Computed values

ZnBe3Se4 (P-43m)
functional: r2SCAN
remark: without LO-TO splitting
ω_max(Γ): 552 1/cm

AlP (P42/mnm)
functional: r2SCAN
remark: without LO-TO splitting
ω_max(Γ): 466 1/cm

TiTa4Mn5 (P4/mmm)
functional: PBEsol
remark: without LO-TO splitting
ω_max(Γ): 330 1/cm

La2CoCuO6 (R-3)
functional: PET-OMat-S (machine-learned potential)
remark: without LO-TO splitting
ω_max(Γ): 523 1/cm

Y2ZrN3 (P-3m1), at 16 GPa
functional: PBEsol
remark: without LO-TO splitting
ω_max(Γ): 558 1/cm

orthorhombic zinc germanium nitride (Pna2_1), +1% uniaxial strain along [100]
functional: r2SCAN
remark: without LO-TO splitting
ω_max(Γ): 782 1/cm
measured: unstrained ZnGeN2 (Pna21): highest zone-centre phonon 785.9 cm⁻¹ (single crystal, polarized micro-Raman)

Y2NiF8 (C2/m)
functional: r²SCAN+U
remark: without LO-TO splitting
ω_max(Γ): 592 1/cm

low-temperature 2H-barium manganite
functional: r²SCAN+U
remark: without LO-TO splitting
ω_max(Γ): 669 1/cm
measured: highest zone-centre phonon 661 cm⁻¹ (at 10 K, by Raman scattering, on a polycrystal)

IrSiS (P2_1/c)
functional: r2SCAN
remark: without LO-TO splitting
ω_max(Γ): 526 1/cm

Ba2LaTaO6 (R-3)
functional: r²SCAN+D3(BJ)-ATM
remark: without LO-TO splitting
ω_max(Γ): 790 1/cm

Lu3TaO7 (C222_1)
functional: r2SCAN
remark: without LO-TO splitting
ω_max(Γ): 912 1/cm

ordered Cd0.4Zn0.6O (Cm), -1.2% uniaxial strain along [100]
functional: HSE06
remark: without LO-TO splitting
ω_max(Γ): 557 1/cm

B19 MoIr
functional: HSEsol
remark: without LO-TO splitting
ω_max(Γ): 232 1/cm

PbCd3Se2Te2 (Amm2)
functional: PBEsol
remark: without LO-TO splitting
ω_max(Γ): 191 1/cm

MnRuRhGe (F-43m)
functional: HSE06
remark: without LO-TO splitting
ω_max(Γ): 265 1/cm

AgBi(SO4)2 (R-3)
functional: r2SCAN
remark: has imaginary modes; without LO-TO splitting
ω_max(Γ): 1259 1/cm